Computed values

compound  space group  system  method  remark  computed E_gap [eV]  measured
V₃ReS₆Se₂  Imm2, #44  -  r2SCAN+D3(BJ)  doubtful: so small a gap may close between the k-points  0.04  -
tetragonal CsO2  I4/mmm  -  HSEsol  -  2.09  -
CsNaMgTe₂  C2/m, #12  -  HSE06  -  2.85  -
Pd₅IrAg₂  P2/m, #10  -  optB86b-vdW+SOC  -  0.00  -
Cs₂AuAs  Cmcm, #63  -  M06  -  2.09  -
Sm₃NS₃  Pnma, #62  -  HSE06  4f levels left out  2.09  -
Tl₂OsBr₄F₂  C2/m, #12  -  HSE06  -  2.03  -
Tl₂Nb₂O₇  Ima2, #46  -  r2SCAN  -  0.43  -
ordered Mg₀.₂₅Hg₀.₇₅Te  P-43m, #215  -  HSE06  -  0.77  -
Pd₀.₇₅Al₀.₂₅F₃  R-3c, #167  substitutionally disordered alloy  HSE06  -  1.21  -
Ba₃SiSe₅  I4/mcm, #140  -  DD-RSH-CAM+SOC  -  2.88  Ba3SiSe5 (orthorhombic, Pnma): band gap = 2.58 eV
AgNi₂GaF₈  Cmmm, #65  -  HSE06  -  3.33  -
ordered CaAuAs₀.₅P₀.₅  P-6m2, #187  -  HSE06  -  0.00  -
AcZnPO (100) surface  P4/nmm, #129  film thickness 14.3 Å  r2SCAN  -  1.23  -
γ-eucryptite (LiAlSiO4)  Pc  -  HSE06  -  7.04  -
NaLiMgGeSe₄  I-4, #82  -  HSE06  -  2.97  -
C₉H₁₄AgN₅S₃  P6₃/m, #176  -  HSE06  -  4.33  -
copper metavanadate  P-1, #2  -  HSE06  -  3.32  -
Rh₂MnIn  P4/mmm, #123  -  r2SCAN+SOC  -  0.00  -
AgIn₂AsS₂  I-4m2, #119  under an applied pressure of 2 GPa  evGW@r2SCAN  -  0.77  -
EuWF₆  C2/m, #12  -  HSE06  -  0.40  -
Na₅CuAs₂  R-3m, #166  -  r2SCAN  -  0.91  -
Hf₂Ti₂CN₃  Pmmm, #47  -  HSE06  -  0.00  -
W₃Ru  Pm-3n, #223  -  LDA  -  0.00  -
LaAuGe  P-6m2  -  r2SCAN  -  0.00  -
FeRuN4  P21212  2 + 2 superlattice  HSE06  -  0.00  -
Ac3V2N6  I4/mmm  -  r2SCAN  -  0.00  -
C₆H₈BKN₄  Cmc2₁, #36  -  r2SCAN+rVV10  -  4.90  -
barium hydroxybromide  P6₃mc, #186  -  HSE06  -  5.84  -
Ca₂UP₂O₁₀  C2/m, #12  -  HISS  -  5.34  -
SnP₂S₆  R3, #146  using the r2SCAN-rVV10 relaxed structure  PBE0  -  2.85  band gap = 2.3 eV (layered rhombohedral R3, single crystal, UV-Vis-NIR transmission)
BaAg₂SiTe₂Se₂  C2, #5  -  HSE06  -  0.81  -